Computed values

Formula, Symmetry, System, Method, Result, experiment
NaInSe2, R-3m, -, DFT (PBEsol), bulk modulus B 42 GPa, -
Gd2MnFeC4, P-4m2, -, DFT (r2SCAN), theoretical density 8.03 g/cc; formation energy with respect to competing phases 103 meV per atom; crystal binding energy relative to isolated atoms 5.98 eV atom⁻¹; density of states at the Fermi level 0.39 per eV per atom, -
K3Bi2O2F5, I4/mmm, -, DFT (r2SCAN), net magnetization 0.00 μ_B/atom, -
NaNiF3, Pm-3m, -, PBE+U, calculated VBM–CBM gap 5.22 eV, -
NaPbSb, P6_3mc, -, r²SCAN+rVV10, theoretical density 5.75 g/cc; formation energy with respect to competing phases 61 meV per atom; crystal binding energy relative to isolated atoms 2.58 eV atom⁻¹; density of states at the Fermi level 0.13 per eV per atom, -
WMoS3O, Amm2, -, DFT (PBE), calculated VBM–CBM gap 0.00 eV, -
LiTlO2, I41/amd, -, hybrid DFT (HSE06), calculated minimum direct band gap 2.52 eV, -
HT-Li3InBr6, -, -, hybrid DFT (HSE06), calculated VBM–CBM gap 3.89 eV, -
fluorite CdF2, Fm-3m, ε_biax = +2.25% in the (001) plane, DFT (PBEsol), lowest zone-centre optic mode frequency (negative when imaginary) 194.2 cm^-1, -
Cs2RbBiF6, R3, -, DFT (PBEsol), theoretical density 4.61 g/cc, -
Li2AgAl, F-43m, -, PBEsol with the coupling to phonons, Sommerfeld coefficient 4.07 mJ/(mol K²), -
ordered Hf0.8Ti0.2S2, C2/m, "free-standing 2D crystal, 1L", DFT (LDA), surface EA 5.84 eV, -
ordered Mg0.5Cd0.5Se, P3m1, -, DFT (PBEsol), "lowest zone-centre optic mode frequency (negative when imaginary) 41.79 cm^-1; lattice thermal conductivity at 300 K, averaged over x, y and z 6.750 W/(m K); lattice thermal conductivity perpendicular to the c axis at 300 K 7.074 W/(m K); κL,c(300 K) 6.103 W/(m K); mean κ_lat of the monoisotopic crystal at T = 300 K 6.948 W/(m K)", -
Ag2CuAl, I-4m2, -, DFT (r2SCAN), ρ × λ parallel to the c axis 10.01 10⁻¹⁶ Ω m², -
In3Te4, R-3m, "free-standing 2D crystal, 2-layer-thick film", DFT (LDA), energy of cleavage 0.28 J m⁻², -
ordered Hf0.75Ti0.25, Pm-3m, -, DFT (PBEsol), volume per atom 20.3 Å³/atom, -
thortveitite (Sc2Si2O7), C2/m, -, DFT (r2SCAN), high-frequency dielectric constant 3.33; lowest zone-center optical phonon frequency 139 cm^-1; top of the phonon spectrum at Γ with the LO–TO correction applied 1226 cm^-1, -
cubic SrCl2, -, at 1.5 GPa, DFT (PBEsol), "lowest zone-centre optic mode frequency (negative when imaginary) 155.2 cm^-1; lattice thermal conductivity at 300 K, averaged over x, y and z 3.874 W/(m K); mean κ_lat of the monoisotopic crystal at T = 300 K 3.913 W/(m K)", "SrCl2 (Fm-3m) at ambient pressure: thermal conductivity 2.2074 W/(m K) (ceramic, 299.01 K, 99% dense, hot pressed with 3 vol% TiO2, corrected for radiation and TiO2, radial heat flow)"
MoTe4Br, P-1, -, rev-vdW-DF2, net magnetization 0.00 μ_B/atom, -
Na2TlBO3, Pmmn, -, hybrid DFT (HSE06), calculated minimum direct band gap 3.71 eV, -
CoRhO4, P2/m, -, DFT (r2SCAN), theoretical density 6.64 g/cc; formation energy with respect to competing phases 10 meV per atom; crystal binding energy relative to isolated atoms 4.61 eV atom⁻¹; density of states at the Fermi level 0.26 per eV per atom, -
hexagonal close-packed Lu, -, at 8 GPa, DFT (PBEsol), lowest zone-centre optic mode frequency (negative when imaginary) 76.95 cm^-1; ab-plane electron-phonon resistivity at 300 K 51.45 μΩ cm; 300 K lattice-scattering resistivity along c 25.68 μΩ cm; electron-phonon coupling parameter 0.750; conduction-electron mean free path at 300 K 2.377 nm, "Lu (P63/mmc) at ambient pressure: resistivity 76.6 μΩ cm (in the basal plane, 295 K, handbook value), resistivity 34.7 μΩ cm (single crystal, along c, 298 K), electron–phonon coupling constant 0.31"
GaBPSb, P3m1, +1% biaxial strain in the (0001) plane, DFT (PBEsol), a 3.779 Å; cell length c 6.254 Å; theoretical density 5.008 g/cc; mean nearest-neighbor separation 2.158 Å; smallest first-neighbour distance of gallium 2.344 Å; longest Ga–X distance (X = first-shell neighbor) 2.344 Å, -
TiSn2S3Se3, R3, "free-standing 2D crystal, 1L", r²SCAN+D3(BJ), energy of cleavage 0.30 J m⁻², -
ordered K0.5Na0.5H, R-3m, -, hybrid DFT (HSE06), calculated VBM–CBM gap 4.49 eV, -
zinc-blende BeS, F-43m, at 3 GPa, HSE06@PBE, calculated Eg^dir 6.845 eV, -
NbW2, I4/mmm, -, DFT (r2SCAN), (ρλ)_ab 9.118 10⁻¹⁶ Ω m²; ρ × λ parallel to the c axis 11.20 10⁻¹⁶ Ω m², -
AlB2-type TaB2, P6/mmm, -, DFT (PBEsol), stiffness matrix element C13 212.2 GPa; stiffness matrix element C33 479.3 GPa; stiffness matrix element C44 235.1 GPa; Drude plasma energy ħω_p averaged over directions 9.227 eV; basal-plane Drude plasma energy ħω_p 9.114 eV; Drude plasma energy ħω_p along the c axis 9.450 eV, -
Ti2NiZnC2, P4mm, -, DFT (r2SCAN), volume per atom 11.1 Å³/atom, -
Li3MgSn4, P4/mmm, -, r²SCAN with the coupling to phonons, electronic specific heat coefficient γ calculated with r2SCAN 8.84 mJ/(mol K²), -
ZnCd2S3, Cmc2_1, -, DFT (PBEsol), static dielectric constant 9.5, -
inverse perovskite Ba3GeO, Pnma, -, r²SCAN+rVV10, net magnetization 0.00 μ_B/atom, -